DFT results

Compound & Space group & Method & Density ρ [g/cc] & Mean NN distance [Å] & Lattice parameter along the a axis [Å] & Length of lattice vector b [Å] & c lattice constant [Å] & Shortest distance between platinum and a neighbouring atom [Å] & measured \\
\hline
hafnium platinum germanide (HfPtGe) & Pnma & r²SCAN & 14.71 & 2.589 & 6.630 & 3.965 & 7.664 & 2.507 & a = 6.604, b = 3.952, c = 7.63 Å (X-ray diffraction, on the paper's own axes) \\